Computed values

Q: What does r2SCAN+rVV10 give for CeP₂O₆F₂ (P3̄m1)?
A: The formation energy per atom is -2.92 eV atom⁻¹.

Q: What does r2SCAN+rVV10 give for NaSe₂ (I4̄2d)?
A: The formation energy per atom is -0.68 eV atom⁻¹.

Task: estimate the r2SCAN+D3(BJ) result for TiSn2Se3S3 (R3).
Answer: formation energy per atom -0.75 eV atom⁻¹

Task: estimate the DFT (r2SCAN) result for Ba4YAsO8 (Cmmm).
Answer: formation energy per atom -2.89 eV atom⁻¹

Task: estimate the hybrid DFT (HSE06) result for BaPdC2O6 (R-3m) (remark: doubtful: it includes the strain energy of another functional's geometry).
Answer: formation energy per atom -1.50 eV atom⁻¹

Q: What does DFT (r2SCAN) give for Pt₃Al (Pm3̄m)?
A: The formation energy per atom is -0.72 eV atom⁻¹.
As measured, Pt3Al (P4/mbm) has a formation enthalpy of -280 kJ/mol (quoted from the de Boer 1988 and Pretorius 1991 compilations).

Task: estimate the MS-PBEl result for Hf₂Zr₂S₃O₃ (Cm) (remark: doubtful: it includes the strain energy of another functional's geometry).
Answer: formation energy per atom -2.15 eV atom⁻¹

Task: estimate the vdW-DF-cx result for Nb₂SnC MAX phase (P6₃/mmc).
Answer: formation energy per atom -0.52 eV atom⁻¹

Task: estimate the DFT (r2SCAN) result for CsCo2P2 (I4/mmm).
Answer: formation energy per atom -0.57 eV atom⁻¹

Task: estimate the DFT (r2SCAN) result for ZrMoSi (Pnma).
Answer: formation energy per atom -0.77 eV atom⁻¹

Task: estimate the DFT (r2SCAN) result for Y₂Ni₄Ga₃Al (P4̄m2).
Answer: formation energy per atom -0.61 eV atom⁻¹

Q: What does hybrid DFT (HSE06) give for In4Co (Ibam) (remark: doubtful: it includes the strain energy of another functional's geometry)?
A: The formation energy per atom is 0.10 eV atom⁻¹.

Task: estimate the r2SCANh result for Ba₂InSbSe₅ (Cmc2₁).
Answer: formation energy per atom -1.43 eV atom⁻¹

Task: estimate the hybrid DFT (HSE06) result for PdAl2 (Fm-3m) (remark: doubtful: it includes the strain energy of another functional's geometry).
Answer: formation energy per atom -0.72 eV atom⁻¹

Task: estimate the DFT (r2SCAN) result for CrTe₂ (Pnnm) (remark: not the ground state; doubtful: it includes the strain energy of another functional's geometry).
Answer: formation energy per atom -0.29 eV atom⁻¹

Q: What does DFT (LDA) give for diamond-cubic Ge (Fd-3m)?
A: The formation energy per atom is 0.00 eV atom⁻¹.

Q: What does r2SCAN+rVV10 give for FeGeS₂ (Pnma)?
A: The formation energy per atom is -0.34 eV atom⁻¹.

Task: estimate the DFT (r2SCAN) result for Pd8AgSb2 (Immm).
Answer: formation energy per atom -0.32 eV atom⁻¹

Task: estimate the r2SCAN+U result for SrMnO₂Cl (Cmcm).
Answer: formation energy per atom -2.55 eV atom⁻¹

Task: estimate the OFR2 result for ScV₂B₆ (P6/mmm) (P6/mmm chemical order, 42% hetero-pairs).
Answer: formation energy per atom -0.80 eV atom⁻¹

Q: What does DFT (r2SCAN) give for AlSb (F4̄3m)?
A: The formation energy per atom is -0.27 eV atom⁻¹.
Measurements on it find a formation enthalpy of -50.2 kJ/mol, or -0.26 eV/atom (zincblende, 300 K).

Task: estimate the r2SCANh result for Mo₂BC (Cmcm).
Answer: formation energy per atom -0.28 eV atom⁻¹

Q: What does DFT-PBEsol give for Cu₄CoSi₂S₇ (C2) (remark: not the ground state)?
A: The formation energy per atom is -0.47 eV atom⁻¹.

Q: What does r2SCAN+rVV10 give for Ag₅Cl₈ (C2/m)?
A: The formation energy per atom is -0.60 eV atom⁻¹.